| formula | symmetry | system | theory | remark | result | measured |
|---|---|---|---|---|---|---|
| AlTaOs$_{2}$ | Fm$\bar{3}$m | - | r2SCAN | - | total magnetic moment per atom 0.00 μB/atom | - |
| Mn$_{3}$CsO$_{6}$ | Cm | - | r2SCAN | - | max. atomic moment 3.17 Bohr magnetons; μ_0M_s 0.00 T; ferromagnetic stabilization energy relative to the lowest competing magnetic order -42 meV per magnetic atom | - |
| NiF$_{3}$ | R$\bar{3}$ | - | r2SCAN+U fit to orders | - | spin-wave bandwidth from exchange constants fitted to magnetic orderings 38 meV; θ$_{CW}$ (fit to energies of magnetic configurations) 99 K; spin wave stiffness coefficient from exchange constants fitted to spin configurations 142 meV Å² | - |
| Ag$_{3}$RbCl$_{4}$ | Pm$\bar{3}$m | - | LDA | - | average electron effective mass 0.26 m_0 | - |
| MnTc$_{3}$V$_{2}$ | P$\bar{3}$m1 | - | r2SCAN | - | total magnetic moment per atom 0.42 μB/atom | - |
| NbZnGa2 | I4/mmm | - | r2SCAN | - | density 7.94 g/cm³; cohesion energy 3.64 eV atom⁻¹; DOS(E$_{F}$) 0.35 per eV per atom | - |
| SnGe5C6 | P31m | - | PET-OMAD-S+D3(BJ) (machine-learned potential) | - | average volume per atom 12.3 Å3/atom | - |
| SiTe2 | I-42d | - | r2SCAN+rVV10 | - | density 4.73 g/cm³; cohesion energy 3.35 eV atom⁻¹ | SiTe2 (phase not stated): density = 4.39 g/cm³ |
| HgCuRa$_{2}$ | Amm2 | - | r2SCAN | - | average volume per atom 38.8 Å3/atom | - |
| Mg3ZrN | P3m1 | - | r2SCAN+rVV10 | - | average volume per atom 18.3 Å3/atom | - |
| CdS | P6$_{3}$mc | - | PBEsol | - | average electron effective mass 0.11 m_0 | CdS (wurtzite, P63mc): electron mass = 0.204 m_e (300 K) |
| Si$_{2}$CN$_{4}$ | Aea2 | - | r2SCAN | - | computed smallest valence-to-conduction band separation at the same k-point 4.97 eV | - |
| In7Ta4F24 | P-1 | - | r2SCAN | - | density 5.34 g/cm³; formation energy with respect to competing phases 38 meV atom⁻¹; cohesion energy 4.82 eV atom⁻¹; DOS(E$_{F}$) 0.05 per eV per atom | - |
| AlLi$_{5}$S$_{4}$ | P2$_{1}$/m | - | a calculation of effective masses (r2SCAN on HSE06's structure, without spin-orbit coupling) | - | average effective mass of holes 1.01 m_0; electron effective mass for density of states calculations 0.60 m_0; smallest principal value of the conduction-band effective mass tensor 0.35 m_0; electron effective mass in the heaviest direction 1.69 m_0; energy separation to the next conduction band at the CBM 1.12 eV; hole density-of-states effective mass 2.01 m_0 | - |
| AlIn$_{2}$P$_{2}$Sb | I$\bar{4}$m2 | - | PET-MAD-S 1.6 (machine-learned potential) | without LO-TO splitting | ω$_{max}$(Γ) 383 cm^-1 | - |
| In$_{2}$TeSe | R$\bar{3}$m | - | PBE | - | E$_{f}$ -0.35 eV atom⁻¹ | - |
| TlAsTe$_{2}$ | R$\bar{3}$m | start: HSE06 | G0W0@HSE06 | - | lowest direct QP gap from one-shot GW starting from HSE06 0.65 eV; minimum direct gap minus fundamental gap (G0W0 on HSE06) 0.20 eV | - |
| monoclinic NaSbS$_{2}$ | - | - | r2SCAN+rVV10 | - | m$_{h}$* along the heaviest direction 0.84 m_0; energy separation to the next band at the valence band maximum 0.90 eV; closest approach in energy of the next band to the lowest conduction band in the vicinity of the CBM 0.00 eV; minimum splitting between the top two valence bands near the VBM 0.82 eV; max(m$_{e}$*, m$_{h}$*) over all directions 4.06 m_0 | - |
| BiIn | P4/nmm | - | isotropic Eliashberg theory in PBEsol | - | superconducting T$_{c}$ within the isotropic approximation to Eliashberg theory 0.0 K | - |
| zincblende AlP | - | (110) in-plane biaxial strain of -1.6% | WC | without LO-TO splitting | ω$_{max}$(Γ) 449 cm^-1 | unstrained AlP (F-43m): zone-centre TO phonon = 54.6 meV, or 440 cm⁻¹ (300 K) |
| SrAlSiH | P3m1 | (11-20) surface | r2SCAN+rVV10 | - | γ$_{surf}$ 1.13 J/m2 | - |
| rocksalt KCl | Fm$\bar{3}$m | - | LDA | without LO-TO splitting | ω$_{max}$(Γ) 162 cm^-1 | highest zone-centre phonon = 145.4 cm⁻¹ |
| Cu$_{3}$AsS$_{4}$ | P$\bar{4}$3m | - | r2SCAN | - | average volume per atom 18.3 Å3/atom | Cu3AsS4 (Pmn21): volume = 18.46 Å³/atom (diffraction) |
| PtBa (10$\bar{1}$0) | P6$_{3}$/mmc | - | r2SCAN+rVV10 | - | electron work function 1.98 eV | - |